First-principles data

According to HSE06 + SOC, holes in Ca2NBr (space group R-3m) (remark: The holes are so heavy that they may hop rather than move in bands, which the calculation assumes) has a highest power factor over relaxation time (300 K) of 36 ×10¹⁰ W/(m K² s), a highest power factor over relaxation time (600 K) of 34 ×10¹⁰ W/(m K² s) and a highest power factor over relaxation time (900 K) of 35 ×10¹⁰ W/(m K² s). At the r2SCAN+U level, NiGa$_2$O$_4$ (nickel gallium oxide) (space group P4$_1$22, #91) shows a calculated least direct gap of 2.64 eV. As measured, NiGa2O4 (alloy, Fd-3m) has a band gap of 3.8 eV (film, spectroscopic ellipsometry). According to DFT (r2SCAN), GdTaC$_2$ (gadolinium tantalum carbide) (space group R$\bar{3}$m, #166) has a plasma frequency of 2.89 eV, a rms Fermi velocity of 5.46 ×10⁵ m/s, a resistivity times mean free path of 33.4 ×10⁻¹⁶ Ω m², a lowest plasma frequency of 2.34 eV, a highest plasma frequency of 3.13 eV and a resistivity times mean free path along best axis of 28.8 ×10⁻¹⁶ Ω m². According to SG4, a (110)-oriented surface of PtNi$_2$CuAl$_4$ intermetallic (space group P4mm, #99) (8.2 Å slab) has a work function of 4.70 eV. At the hybrid DFT (HSE06) level, LaSn intermetallic (space group Cmcm, #63) shows a lowest optical phonon at the zone centre (negative if imaginary) of 74.74 cm⁻¹. According to DFT (r2SCAN), Ta2Ru5SiB2 (space group P4/mbm) has a states at the Fermi level of 0.29 per eV per atom. At the r2SCAN+U level, KFeGe$_2$O$_6$ (space group C2/c, #15) shows an electron mass (at 13° from the normal to the bc plane) of 22 m_e and an electron mass (at 13° from c) of 48 m_e. At the r2SCAN+rVV10 level, amorphous Si68Al19Zr13 oxide (remark: a learned potential made the glass; the cells have voids; this method failed its lab check; its conductivities tend to be low) shows a Allen-Feldman thermal conductivity at 300 K of 0.827 W/(m K) and a thermal diffusivity at 300 K of 0.456 mm²/s.